First-principles data

Calculations on Ruddlesden–Popper Sr₄Ti₃O₁₀ with r²SCAN yield a high-frequency relative permittivity of 5.10, a RI of 2.26, a Δn of 0.039, a below-gap reflectance of 0.149, a clamped-ion polarisability of 29.6 Å³ per formula unit and a frequency of the highest polar LO mode of 750 cm⁻¹. Measurements on it find an electronic permittivity of 4.7 (powder, infrared reflectivity fit). With r²SCAN, we obtain for monoclinic SrGa₂O₄ in P2₁/c (using r2SCAN+D4 cell and atomic positions) a high-frequency relative permittivity of 3.18. With HSE, we obtain for monoclinic Lu₂Zr₂O₇ in C2/m a high-frequency relative permittivity of 3.40, a RI of 1.84, a Δn of 0.057, a below-gap reflectance of 0.088 and a clamped-ion polarisability of 18.4 Å³ per formula unit. With r²SCAN, we obtain for monoclinic SrGaSbO₅ in C2/c a high-frequency relative permittivity of 3.50, an ionic dielectric constant of 7.22, a RI of 1.87, a Δn of 0.046, a below-gap reflectance of 0.092 and a clamped-ion polarisability of 11.7 Å³ per formula unit. With HSE, we obtain for Li3BS3 in Pnma a high-frequency relative permittivity of 3.52, a RI of 1.88, a Δn of 0.207, a below-gap reflectance of 0.093 and a clamped-ion polarisability of 13.8 Å³ per formula unit. With HSE, we obtain for BaMnAlF7 in C2/c a high-frequency relative permittivity of 2.23, a RI of 1.49, a Δn of 0.005, a below-gap reflectance of 0.039 and a clamped-ion polarisability of 8.97 Å³ per formula unit. Calculations on La2BiO5 in C2 with r²SCAN yield a high-frequency relative permittivity of 4.77, an ionic dielectric constant of 16.0, a RI of 2.18, a Δn of 0.057, a below-gap reflectance of 0.138 and a clamped-ion polarisability of 18.0 Å³ per formula unit. Calculations on hexagonal CaNiO₃ in P6₃/mmc with HSE yield a high-frequency relative permittivity of 5.62, a RI of 2.37, a Δn of 0.763, a below-gap reflectance of 0.165 and a clamped-ion polarisability of 7.89 Å³ per formula unit. Calculations on SrZrGe2O7 in C2 with HSE yield a high-frequency relative permittivity of 3.27, a RI of 1.81, a Δn of 0.041, a below-gap reflectance of 0.083 and a clamped-ion polarisability of 15.8 Å³ per formula unit. With r²SCAN, we obtain for orthorhombic KBePO₄ in Pna2₁ a high-frequency relative permittivity of 2.40, an ionic dielectric constant of 4.11, a RI of 1.55, a Δn of 0.006, a below-gap reflectance of 0.046 and a clamped-ion polarisability of 6.64 Å³ per formula unit. Calculations on orthorhombic SrAlB₃O₇ in Cmme with HSE yield a high-frequency relative permittivity of 2.96, a RI of 1.72, a Δn of 0.010, a below-gap reflectance of 0.070 and a clamped-ion polarisability of 9.98 Å³ per formula unit. Calculations on ZnTiN2 in I-42d with HSE yield a high-frequency relative permittivity of 6.72, a RI of 2.59, a Δn of 0.090, a below-gap reflectance of 0.196 and a clamped-ion polarisability of 7.48 Å³ per formula unit. Calculations on alpha-MnSe in Fm-3m with r2SCAN and HSE06 yield a high-frequency relative permittivity of 8.06, an ionic dielectric constant of 16.2, a RI of 2.84, a Δn of 0.000, a below-gap reflectance of 0.230 and a clamped-ion polarisability of 6.68 Å³ per formula unit. In experiments on it, the electronic permittivity is 8 (α, between 0.1 and 1.0 eV, infrared reflectivity dispersion analysis) and the refractive index is 2.697 (cubic). Calculations on trigonal Ca(SCN)₂·4H₂O in P3₂21 with HSE yield a high-frequency relative permittivity of 2.62, a RI of 1.62, a Δn of 0.007, a below-gap reflectance of 0.056 and a clamped-ion polarisability of 18.5 Å³ per formula unit. Calculations on hexagonal BaAl₂O₄ in P6₃ with r2SCANh yield a high-frequency relative permittivity of 2.79, a minimum optical phonon frequency at q = 0 of 43 cm⁻¹ and a max. Gamma-point phonon frequency (incl. LO/TO splitting) of 955 cm⁻¹. Calculations on double perovskite Ba₂CoWO₆ (using the r²SCAN-relaxed structure) with PBEsol+U (remark: on the structure from r²SCAN) yield a high-frequency relative permittivity of 5.22. With r2SCAN+U and HSE06, we obtain for LaMoO4 in P4/nbm a high-frequency relative permittivity of 4.49, a RI of 2.12, a Δn of 0.052, a below-gap reflectance of 0.129, a clamped-ion polarisability of 10.8 Å³ per formula unit and a frequency of the highest polar LO mode of 853 cm⁻¹. Calculations on rhombohedral CoIrF₆ in R3̄ with r2SCAN+U and HSE06 yield a high-frequency relative permittivity of 2.88, an ionic dielectric constant of 2.08, a RI of 1.70, a Δn of 0.030, a below-gap reflectance of 0.067 and a clamped-ion polarisability of 9.16 Å³ per formula unit. With HSE, we obtain for monoclinic GaAlO3 in C2/m a high-frequency relative permittivity of 3.24, a RI of 1.80, a Δn of 0.042, a below-gap reflectance of 0.082 and a clamped-ion polarisability of 5.02 Å³ per formula unit. Calculations on portlandite Ca(OH)₂ with HSE yield a high-frequency relative permittivity of 2.49, a RI of 1.58, a Δn of 0.041, a below-gap reflectance of 0.050 and a clamped-ion polarisability of 4.15 Å³ per formula unit. When Ca(OH)2 (P-3m1) is measured, the refractive index is 1.574 (at 589 nm) and the size of the birefringence is 0.029 (portlandite, optically negative). With r2SCAN+U and HSE06, we obtain for vistepite (Mn₄SnH₂Si₄B₂O₁₈) a high-frequency relative permittivity of 2.88, an ionic dielectric constant of 4.69, a RI of 1.70, a Δn of 0.016, a below-gap reflectance of 0.067 and a clamped-ion polarisability of 31.3 Å³ per formula unit. Calculations on triclinic Sr₆Bi₂O₁₁ in P1 with HSE yield a high-frequency relative permittivity of 3.63, a RI of 1.90, a Δn of 0.033, a below-gap reflectance of 0.097 and a clamped-ion polarisability of 34.5 Å³ per formula unit. With HSE, we obtain for MnTa2S6 in P-1 a high-frequency relative permittivity of 8.70, a RI of 2.95, a Δn of 1.232, a below-gap reflectance of 0.244 and a clamped-ion polarisability of 32.7 Å³ per formula unit. Calculations on W2MoS6 in P3m1 with r2SCAN and r2SCAN+rVV10 yield a high-frequency relative permittivity of 10.5, an ionic dielectric constant of 0.04, a RI of 3.24, a Δn of 1.439, a below-gap reflectance of 0.279 and a clamped-ion polarisability of 30.5 Å³ per formula unit. With r²SCAN, we obtain for Na3SrB5O10 in P-1 a high-frequency relative permittivity of 2.42, an ionic dielectric constant of 4.89, a RI of 1.56, a Δn of 0.044, a below-gap reflectance of 0.047 and a clamped-ion polarisability of 17.0 Å³ per formula unit. With HSE, we obtain for triclinic MgGaAlTe₂Se₂ in P1 a high-frequency relative permittivity of 6.19, a RI of 2.49, a Δn of 0.087, a below-gap reflectance of 0.182 and a clamped-ion polarisability of 30.2 Å³ per formula unit. With r2SCANh, we obtain for Sr2Ta2O7 in Cmcm a high-frequency relative permittivity of 3.94, a minimum optical phonon frequency at q = 0 of 6 cm⁻¹ and a max. Gamma-point phonon frequency (incl. LO/TO splitting) of 894 cm⁻¹. With HSE, we obtain for tetragonal Ba₂MnSi₂O₇ in P4̄2₁m a high-frequency relative permittivity of 2.84, a RI of 1.68, a Δn of 0.006, a below-gap reflectance of 0.065 and a clamped-ion polarisability of 17.0 Å³ per formula unit. With r2SCANh, we obtain for monoclinic Ti₂PoO₆ in C2 a high-frequency relative permittivity of 5.72, a minimum optical phonon frequency at q = 0 of 104 cm⁻¹ and a max. Gamma-point phonon frequency (incl. LO/TO splitting) of 803 cm⁻¹. Calculations on rhombohedral Bi₆TeO₁₂ in R3̄ with r²SCAN yield a high-frequency relative permittivity of 5.47, an ionic dielectric constant of 20.4, a RI of 2.34, a Δn of 0.124, a below-gap reflectance of 0.161 and a clamped-ion polarisability of 42.5 Å³ per formula unit. With r2SCAN and r2SCAN+rVV10, we obtain for rhombohedral MoTeS in R3m a high-frequency relative permittivity of 14.7, an ionic dielectric constant of 0.97, a RI of 3.84, a Δn of 1.492, a below-gap reflectance of 0.344 and a clamped-ion polarisability of 12.5 Å³ per formula unit. Calculations on Y6ZnGe2S14 in P3 with r²SCAN yield a high-frequency relative permittivity of 6.79, an ionic dielectric constant of 9.95, a RI of 2.61, a Δn of 0.042, a below-gap reflectance of 0.198 and a clamped-ion polarisability of 76.5 Å³ per formula unit.